The electron affinity of the H atom is 0.75 eV. What is the electron affinity of He? It is zero or negative, since the atom doesn't bind an extra electron. The electron affinity of Li is 0.62 eV. What is the electron affinity of Be? It is zero or negative, since the atom doesn't bind an extra electron. What is the electron affinity of B? It is 0.28 eV. What is the electron affinity of C? It is 1.26 eV.